WC predicts that rocksalt CaSe (+3% strain along the [001] axis, no transverse cell relaxation) has a calculated direct gap E$_{g}$,dir of 2.831 eV. Experiment gives unstrained CaSe (Fm-3m) a smallest direct gap of 4.9 eV (at an unstated temperature). r2SCAN meta-GGA predicts that SrCaTi2O6 (space group I-42m) (-0.5% uniaxial strain along [110]) has a calculated direct gap E$_{g}$,dir of 2.594 eV. DFT (PBE) predicts that TaScO$_{4}$ (space group I-4m2) (using the YTaO$_{4}$ cell parameters) has a calculated direct gap E$_{g}$,dir of 2.971 eV. revPBE gives SrGaSnH (space group P3m1) a calculated direct gap E$_{g}$,dir of 0.698 eV. r2SCAN+rVV10 predicts that Bi2Sb4Te9 (space group Cm) has a calculated direct gap E$_{g}$,dir of 0.410 eV. PBE0@PBE gives rutile GeO$_{2}$ (space group P4$_{2}$/mnm) ((100) plane strained biaxially by +4.5%, remaining dimensions unchanged) a calculated direct gap E$_{g}$,dir of 2.555 eV. In experiments on unstrained GeO2 (rutile, P42/mnm), the band gap is 4.68 eV (10 K, optical absorption). HSE06@PBE predicts that ordered Cd$_{0.25}$Zn$_{0.75}$S (space group P3m1) has a calculated direct gap E$_{g}$,dir of 2.678 eV. As measured, Cd0.25Zn0.75S (alloy, P63mc) has a band gap of 3.2 eV (film, optical absorption). B3LYP predicts that cubic Mg$_{2}$Si ((001) plane strained biaxially by -2.25%) has a calculated direct gap E$_{g}$,dir of 3.101 eV. When unstrained Mg2Si (fluorite, Fm-3m) is measured, the smallest direct gap is 2.1 eV (Γ15 to Γ1 transition, from optical spectra).